Simulation summary

Y6AlTe2 (P-62m, No. 189) by r²SCAN+rVV10 → V/N 28 Å³/atom
Ca3Ir4Al7 (C2/m, No. 12) by r2SCAN → shortest Ir–Al distance 2.47 Å, shortest Ca–Ir distance 3.00 Å
Sr3AlAs3 (Cmce, No. 64), native aluminum interstitial (Al_i), Δμ at the growth limit of lowest defect ΔH_f by r²SCAN+rVV10 with HSE06 band edges → E_form at the VBM (q = +3) -0.53 eV
Cu2SiSe3 (Cc) by r2SCAN → phonon cut-off frequency ν_max 449 cm-1, highest Γ-point LO phonon wavenumber 445 cm-1, mean vibrational frequency 176 cm-1, Θ_D from the first moment of the phonon DOS 338 K, largest phonon band gap 70 cm-1, vibrational zero-point energy 32.8 meV/atom
SnW2O8 (P2/c), holes by r²SCAN+SOC (remark: The holes are so heavy that they may hop rather than move in bands, which the calculation assumes) → Seebeck coefficient (1e+18 cm⁻³ doping, 300 K) 792 uV/K, Seebeck coefficient (1e+19 cm⁻³ doping, 300 K) 593 uV/K, Seebeck coefficient (1e+20 cm⁻³ doping, 300 K) 395 uV/K, Seebeck coefficient (1e+21 cm⁻³ doping, 300 K) 200 uV/K
Cd2Si2AsP3 (C2, No. 5) by r2SCAN → Frohlich constant for electrons 0.238, electron-polaron binding energy E_b 8.9 meV, polaron effective mass m*_p (electron) 0.36 m0, Fröhlich α (holes) 0.228, E_bind of the hole polaron 8.4 meV, effective mass of the hole polaron 0.30 m0
MgBi2O6 (C2/m, No. 12) by PBEsol (remark: doubtful: the gap is so narrow that the bands may be crossed or inverted) → computed lowest direct bandgap 0.030 eV; vs measured: MgBi2O6 (P42/mnm): optical gap = 1.8 eV (diffuse reflectance)
Nb2AuZn (P21/m, No. 11) by r2SCAN → DOS(E_F) 0.82 per eV per atom
Sc2VIr5B2 (P4/mbm, No. 127), (110) slab, 2 V termination above ScIr2 by r2SCAN → vacuum work function 3.9 eV
BiCuSF2 (Cmcm) by r²SCAN shifted to the HSE06 gap → lowest photon energy with direct absorption coefficient α_dir ≥ 1 μm⁻¹ 3.11 eV, computed blueshift of the absorption onset from the bandgap 0.28 eV, lowest photon energy with direct absorption coefficient α_dir ≥ 10 μm⁻¹ 3.60 eV, α at 589 nm (direct transitions only) 0.00 per μm, ideal PCE at 0.5 μm absorber thickness (direct transitions only) 3.0 %
Cd2SeS (P3m1), N on S's site, in the growth that favours it most by r²SCAN+rVV10 with HSE06 band edges → E_form at the VBM (q = +2) 3.34 eV, E_form at the VBM (q = 0) 3.53 eV, E_form at the VBM (q = -1) 3.83 eV
MgCd3SSe3 (R3m, No. 160), (0001)-plane biaxial strain: -1% by HSE06 → computed E_gap 1.8 eV
Sr6Pd3Au (P21/m) by r2SCAN → number of 4d electrons per palladium atom in filled states 9.7, normalized first moment of the occupied Pd 4d projected density of states about E_F -2.71 eV, number of 5d electrons per gold atom in filled states 9.9, normalized first moment of the occupied Au 5d projected density of states about E_F -4.68 eV
GdCuO3 (Pnma, No. 62), 300 K by r2SCAN → phonon thermal conductivity along the a axis 6.2 W m-1 K-1, b-direction phonon thermal conductivity k_ph 13 W m-1 K-1, c-axis lattice thermal conductivity 8.0 W m-1 K-1
TiW3N4 (C2, No. 5) by r2SCAN → density 13.65 g cm⁻³, cohesion energy 6.68 eV atom⁻¹, DOS(E_F) 0.38 per eV per atom
BaNiSn3 (I4mm, No. 107), (001)-plane biaxial strain: -1% by r2SCAN → computed E_gap 0.0 eV
AgCuIn2Se4 (I-42m, No. 121) by r²SCAN+rVV10 → EFG V_zz (In) 1.17 ×10²¹ V/m², electric field gradient asymmetry η at the indium nucleus 0.00, magnitude of the In quadrupole coupling constant 21.8 MHz, maximum indium nuclear quadrupole resonance (NQR) frequency 3.63 MHz, EFG V_zz (Se) -16.8 ×10²¹ V/m², electric field gradient asymmetry η at the selenium nucleus 0.66
Ni3AuC (Pm-3m, No. 221), lattice fixed to that of Ni3AuO by r2SCAN → average nearest-neighbor distance 2.077 Å, avg. NN distance at the C site (6 neighbors) 1.919 Å
a-Al2O3–SiO2–TiO2–La2O3 (42.6 mol% Al2O3, 36.8 mol% SiO2, 16.2 mol% TiO2, 4.4 mol% La2O3) by r²SCAN+rVV10 (remark: a learned potential made the glass) → harmonic phonon specific heat at 500 K 0.879 J/(g K), harmonic phonon specific heat at 600 K 0.926 J/(g K)
La2MnGe3 (Fmmm, No. 69) by r2SCAN → ρλ figure of merit along the worst transport axis 47.3 ×10⁻¹⁶ Ω m²
tetragonal lithium metaborate, native oxygen interstitial (O_i), Δμ at the growth limit of lowest defect ΔH_f by r²SCAN with HSE06 band edges → E_form at the VBM (q = +2) 2.11 eV, E_form at the VBM (q = +1) 2.66 eV, E_form at the VBM (q = 0) 4.45 eV, E_form at the VBM (q = -1) 9.81 eV, E_form at the VBM (q = -2) 14.42 eV
Sr2CaNi3Si6 (C2/m, No. 12) by PBEsol → bulk modulus B_0 88 GPa
Sn4SeS5 (C2/m, No. 12) by r²SCAN+rVV10 → reflectance at a wavelength of 450 nm 35 %, reflectance at a wavelength of 550 nm 34 %, reflectance at a wavelength of 633 nm 30 %, reflectance at a wavelength of 650 nm 29 %
Mg3ZrNi8 (P3m1) by r2SCAN → DOS(E_F) 0.72 per eV per atom
Ba2Sr2Cu (P4/mmm, No. 123), neutral strontium-on-barium antisite defect (SrBa) (14-fold site), 30-atom supercell, elemental reference states by r2SCAN → defect formation energy 0.0 eV
CdSb2S4 (C2/m) by r²SCAN+rVV10 shifted to the HSE06 gap → n (λ = 589 nm, E at 42° to a) 2.82, real part of the refractive index for E ∥ b at 589 nm 3.42, refractive index (589 nm, 26° from c) 3.42
BeZnGe2As4 (I-42m, No. 121) by r2SCAN → modulus of rigidity 51 GPa, E 124 GPa
K2PrSbS4 (C2), (20-1) surface by r2SCAN → surface energy per unit area 0.3 J m⁻²
Ta2NiS6 (C2/m, No. 12) by r²SCAN+rVV10 → interlayer slip barrier per unit area 4.37 meV/Å^2, interlayer slip barrier (harder-to-shear interface if there are two) 4.37 meV/Å^2
magnesium metasilicate ilmenite by r2SCAN → Raman shift of the strongest line 796 cm-1, percentage contribution of the strongest mode to the total integrated Raman intensity 57, Raman scattering efficiency of the most intense mode 14 ×10⁻⁹ per cm per sr, Raman efficiency summed over all modes 25 ×10⁻⁹ per cm per sr, average electronic dielectric constant 3.00; vs measured: MgSiO3 (Pbca): electronic permittivity = 2.66 (along c, 60 K, polarised infrared reflectance)
BiCu2O2(AsO4) (Pnma), at 600 K by r2SCAN → third- to second-order force ratio F_3/F_2 in percent at classical thermal displacements 24, percentage of the inverse lifetime of heat-carrying phonons due to four-phonon collisions 25, coherence contribution to lattice thermal conductivity in percent 33
HgCd3Te4 (P-43m) by r²SCAN+rVV10 → shortest Cd–Te distance 2.82 Å, shortest Hg–Te distance 2.83 Å